HSE06 with spin-orbit coupling run on cubic ordered Cd₀.₂₅Zn₀.₇₅Se [P4̄3m, no. 215] finished: calculated band-gap energy = 2.01 eV [measured: Cd0.25Zn0.75Se (alloy, F-43m): band gap = 2.46 eV (film, 15 K, photoluminescence)]
HSE run on monoclinic MgCa₂Li₄Si₂N₆ [C2/m, no. 12] finished: calculated band-gap energy = 4.59 eV